Simulation summary

| Formula | Symmetry | Case | Functional | Mean atomic volume [Å^3/atom] | measured |
|---|---|---|---|---|---|
| Sn2Ge5Te7 | R-3m | -1% uniaxial strain along [0001] | DFT (PBEsol) | 27.1 | - |
| Ba2NdSbO6 | R-3 | - | r2SCAN meta-GGA | 15.8 | Ba2NdSbO6 (Fm-3m): volume 15.59 Å³/atom (diffraction) |